Calculated properties

Formula & Space group & System & measured & Theory & Remark & Result \\
\hline
rhombohedral CaPdF$_6$ & R$\bar{3}$ & - & - & HSE06 & - & formation energy per atom -2.4 eV/atom \\
orthorhombic LiZr$_2$N$_3$ & Cmcm & - & - & r2SCAN & - & electronic dielectric constant 7.53; frequency of the softest optical mode at the Brillouin-zone center 156 1/cm; highest phonon frequency at Γ with the non-analytical term correction 865 1/cm; average frequency ω$_{avg}$ of the polar lattice vibrations 305 1/cm \\
tetragonal WTeO$_6$ & P4/mmm & at 15 GPa & - & r2SCAN & - & calculated E$_g$ (direct) 2.170 eV \\
cubic CaF$_2$ & Fm$\bar{3}$m & +1.5% uniaxial strain along [001] & unstrained CaF2 (fluorite, Fm-3m): thermal conductivity = 10 W/(m K) (273 K), thermal conductivity = 9.71 W/(m K) & PET-MAD-S 1.6 (machine-learned potential) & - & κ$_l$,avg (300 K) 8.152 W/mK; κ$_{lat}$ ⊥ c at 300 K 7.928 W/mK; κ$_L$,c(300 K) 8.601 W/mK; Tr(κ$_L$)/3 at 300 K with zero isotopic mass variance 8.187 W/mK \\
tetragonal K$_2$Au & I4/mmm & wavelength: 633, thickness: 10 & - & PBE & - & minimum plasma frequency over polarization directions 1.66 eV; photon-energy span of the optically clear window above the lowest-lying plasmon mode 0.71 eV; reflectivity at 633 nm 29 %; plasmonic figure of merit −ε′/ε″ at 633 nm 0.43; color coordinate L* 46; a* (CIE 1976 L*a*b*) 26 \\
rutile SnO2 & P42/mnm & - & electron mass = 0.3 m_e (density-of-states) & PBEsol & - & CBM effective mass 0.18 m_0 \\
Li4Pt5O12 & P-1 & - & - & r2SCAN & - & density 8.41 g/cc; decomposition energy (negative if stable) -7 meV/atom; crystal binding energy relative to isolated atoms 4.41 eV/atom \\
monoclinic LiSb$_3$S$_8$ & P2$_1$/c & at 3 GPa & - & PBEsol & - & CBM effective mass 0.66 m_0 \\
rock-salt ZnO & Fm-3m & at 12 GPa & ZnO (P63mc) at ambient pressure: transverse speed of sound = 2.84 km/s (Voigt-Reuss-Hill average of measured elastic constants); ZnO (hexagonal, point group 6mm, P63mc) at ambient pressure: longitudinal speed of sound = 6400 m/s, or 6.4 km/s (single crystal, extensional mode); ZnO (wurtzite, P63mc) at ambient pressure: Poisson's ratio = 0.35 (Voigt average from measured single-crystal stiffnesses), Debye temperature = 416 K (calorimetric, low-temperature limit) & PBEsol & - & ν (Hill average) 0.345; aggregate compressional wave velocity V$_P$ 6.973 km s⁻¹; transverse sound velocity v$_t$ of the polycrystalline aggregate 3.392 km s⁻¹; elastic-constant Debye temperature T$_D$ 541.0 K \\
(110)-oriented orthorhombic NaLiAl$_2$Se$_4$ surface & C222$_1$ & 13.2 Å film & - & HSE06@PBE & - & surface ionization energy 6.1 eV \\
Chevrel-phase SrMo$_6$S$_8$ & - & - & - & r2SCAN & - & density 5.25 g/cc; decomposition energy (negative if stable) -40 meV/atom; crystal binding energy relative to isolated atoms 5.00 eV/atom; N(E$_F$) 0.37 per eV per atom \\
wurtzite SiC & - & +3% biaxial strain in the (10-10) plane & unstrained SiC (cubic, F-43m): smallest direct gap = 6.0 eV (300 K) & HSE06@PBE & - & calculated E$_g$ (direct) 4.936 eV \\
tetragonal SrCoPH & P4/nmm & - & - & PBEsol+DMFT at 600 K with a fixed double counting & - & magnetic-ion character at the poorer band edge in DMFT, set to 0 if gapless or if a wide band determines the gap 0.0 % \\
tetragonal NaMgPO$_4$ & I$\bar{4}$ & - & - & r2SCAN & - & formation energy per atom -2.6 eV/atom \\
Ti$_2$Te$_2$P & - & two-dimensional (2D) nanosheet, two layers, parallel, Te over Te & - & LDA (VWN) & - & calculated energy band gap 0.0 eV \\
RbCaBi & P4/nmm & - & - & PBE & - & density 4.22 g/cc; decomposition energy (negative if stable) -88 meV/atom; crystal binding energy relative to isolated atoms 2.45 eV/atom \\
fluorite CdF$_2$ & - & +1.6% biaxial strain in the (001) plane & unstrained CdF2 (Fm-3m): highest zone-centre phonon = 315 cm⁻¹ (300 K, Raman scattering) & PBEsol & without LO-TO splitting & top zone-centre optical mode 312 1/cm \\
monoclinic AgSb$_2$Se$_3$Cl & P2$_1$/m & - & - & r2SCAN+rVV10 & - & frequency of the softest optical mode at the Brillouin-zone center 11 1/cm; highest phonon frequency at Γ with the non-analytical term correction 221 1/cm \\
hexagonal BaAu$_5$ & P6/mmm & - & - & r2SCAN & - & r2SCAN square-wire resistivity ρ (w = 8 nm, T = 300 K) 23.4 micro-ohm cm \\
(001)-oriented orthorhombic MoB surface & - & 9.2 Å film & - & PBE & doubtful: it includes the strain energy of another functional's geometry & specific surface energy 3.5 J m⁻² \\
rhombohedral Cs$_4$GeBr$_3$Cl$_3$ & R3c & - & - & r2SCAN+rVV10 & - & formation energy per atom -1.8 eV/atom \\
tetragonal Nb$_2$MoB$_2$ & P4/mbm & - & - & r2SCAN & - & magnetic moment 0.0 Bohr magnetons per atom \\
tetragonal Tl$_3$MnI$_5$ & I4/mcm & - & - & r2SCAN+U & - & maximum atomic magnetic moment μ$_{max}$ 4.51 Bohr magnetons; magnetic polarization J 0.00 T; energy advantage of parallel spin alignment over the best alternative arrangement -1 meV per magnetic atom \\
rhombohedral SrCAs$_2$ & R$\bar{3}$m & - & - & PET-OMat-S (machine-learned potential) & - & lowest Γ-point phonon frequency excluding acoustic modes (imaginary reported as negative) 62.39 1/cm \\
rhombohedral Sb$_2$Po$_3$ & R$\bar{3}$m & - & - & r2SCAN+D4 & - & exfoliation energy per unit area 22.5 meV/Å^2 \\
tetragonal BaHI & P4/nmm & - & - & r2SCAN & - & formation energy per atom -1.4 eV/atom \\
monoclinic Yb(NO$_2$)$_2$Cl & Pc & - & - & r2SCAN & - & density 3.48 g/cc; decomposition energy (negative if stable) 232 meV/atom; crystal binding energy relative to isolated atoms 4.10 eV/atom \\
hexagonal Y$_2$MnCo$_3$ & P6$_3$/mmc & - & - & r2SCAN & - & magnetic moment 1.1 Bohr magnetons per atom \\
cubic MgAgSn & F$\bar{4}$3m & - & - & LDA & - & lowest Γ-point phonon frequency excluding acoustic modes (imaginary reported as negative) 146.2 1/cm \\
orthorhombic TlGaTeSe & Ima2 & - & - & r2SCAN & - & calculated energy band gap 0.6 eV \\
tetragonal Mn$_2$FeH$_5$ & I4mm & - & - & r2SCAN & - & maximum atomic magnetic moment μ$_{max}$ 3.85 Bohr magnetons; magnetic polarization J 0.00 T; energy advantage of parallel spin alignment over the best alternative arrangement -74.8 meV per magnetic atom \\
WMo3N4 & P-6m2 & - & - & r2SCAN & - & formation energy per atom -0.5 eV/atom \\